Computed values

Compound	Symmetry	Case	Method	Calculated band gap [eV]	measured
C	R-3m, rhombohedral	biaxially strained by -4.5% in the (0001) plane	HSE06	0.00	unstrained C (diamond, Fd-3m): band gap 5.48 eV (0 K)
ZnCa2N2	I4/mmm, tetragonal	-	WC	0.67	band gap 1.6 eV (crystalline ZnCa2N2, powder)